Calculated properties

1. Co2NiO6 in C2/m, monoclinic: r²SCAN+U magnetization M 0.0 μ_B/atom
2. rock-salt LuS in Fm-3m, cubic: r²SCAN electron-phonon resistivity at 300 K 27 uOhm cm
3. NbHf2C2N in P3m1: MACE-MPA-0 (machine-learned potential) formation energy -1.1 eV atom⁻¹
4. zinc-blende BP, uniaxial strain ∥ [111]: +2%, transverse dimensions constant: GW (G0W0@PBE) computed energy gap 1.9 eV; vs observed: unstrained BP (F-43m): band gap 2.1 eV
5. fluorite-type Ga2Pt: PBE mean atomic volume 18 Å³ per atom; vs observed: volume 17.21 Å³/atom (diffraction)
6. zinc-blende GaAs in F-43m: MS2 mean atomic volume 22 Å³ per atom; vs observed: volume 22.59 Å³/atom (diffraction)
7. Ta in Im-3m: PBEsol lattice parameter a 3.280 angstrom, mass density 17.03 g/cc, average nearest-neighbour interatomic distance 2.841 angstrom, minimum first-shell coordination distance d_min of Ta 2.841 angstrom, longest Ta bond length in the first coordination shell 2.841 angstrom; vs observed: a = 3.303 Å (body-centered cubic, 293 K), density 16.65 g/cm³ (bcc)
8. zinc-blende GaP: PBEsol second-order elastic constant C44 67.52 GPa, Poisson's ratio (Voigt–Reuss–Hill average) 0.243, Vickers hardness (empirical model) 8.020 GPa, longitudinal wave velocity of the polycrystalline aggregate 6.131 km/s, polycrystalline shear wave velocity 3.570 km/s, Debye temperature from elastic constants 433.9 K; vs observed: C44 70.47 GPa (single crystal, 300 K), Poisson's ratio 0.31 (single crystal), Knoop hardness 945 kgf/mm² (zincblende), longitudinal speed of sound 6.33 km/s, transverse speed of sound 3.75 km/s, Debye temperature 446 K (300 K)
9. Mg2SSe2Sn in I4mm, tetragonal: r²SCAN formation energy -1.1 eV atom⁻¹
10. AuNiTe2 in P-3m1, trigonal, NSP calculation: r²SCAN formation energy 0.0 eV atom⁻¹
11. HgUO4 in Cmmm: r²SCAN+rVV10 K_0 86 GPa
12. BiHfMg in I4/mmm, tetragonal: PBEsol with the coupling to phonons γ 2.60 mJ/(mol K²)
13. Gd2HN2 in Cm, monoclinic: r²SCAN computed energy gap 0.5 eV
14. HgMgS2 in P-4m2, tetragonal: SevenNet-l3i5 (machine-learned potential) Voigt–Reuss–Hill shear modulus 14.92 GPa, E_VRH 40.40 GPa, second-order elastic constant C11 72.13 GPa, second-order elastic constant C12 29.54 GPa, second-order elastic constant C13 39.88 GPa, second-order elastic constant C33 54.49 GPa
15. GaRuY in Pnma, orthorhombic: r²SCAN, from the Fermi surface mean plasma energy ħω_p 3.16 eV
16. HgSeTe2Zn2 in I-4m2, tetragonal: PET-OMAD-S (machine-learned potential) formation energy -0.4 eV atom⁻¹
17. CaS2Sn in Pm, monoclinic: r²SCAN+rVV10 mean atomic volume 24 Å³ per atom
18. O6Sr2VW in I4/m, tetragonal: r²SCAN+U mass density 6.82 g/cc, decomposition energy (negative if stable) 5 meV atom⁻¹
19. TaPd2 in Immm: PBEsol density of states within about 0.2 eV of the Fermi energy 0.589 states/eV per atom, mean Fermi velocity ⟨v_F⟩ 5.238 10⁵ m/s, Voigt–Reuss–Hill shear modulus 86.94 GPa, E_VRH 232.0 GPa, Poisson's ratio (Voigt–Reuss–Hill average) 0.335, longitudinal wave velocity of the polycrystalline aggregate 4.948 km/s
20. PtS3SeSn in P3m1, trigonal, As substituting for Se, -0.8% biaxial strain in the (0001) plane (indexed on the ordered cell), 1 in 4: r²SCAN+D3(BJ) (remark: doubtful: the moment doesn't fit the electron count, so bands are partly filled on this k-mesh) net spin magnetisation per cell 0.778 Bohr magnetons, maximum local spin moment 0.227 Bohr magnetons
21. Cl2Ti in Fm-3m, cubic: WC maximum local spin moment 1.866 Bohr magnetons
22. Al2BeO6V in Pnma, orthorhombic: r²SCAN+U mass density 4.03 g/cc, decomposition energy (negative if stable) 11 meV atom⁻¹
23. MgZn2-type CaLi2: r²SCAN computed energy gap 0.0 eV
24. Cs2O13V5 in C2, monoclinic: r²SCAN+U mean atomic volume 19 Å³ per atom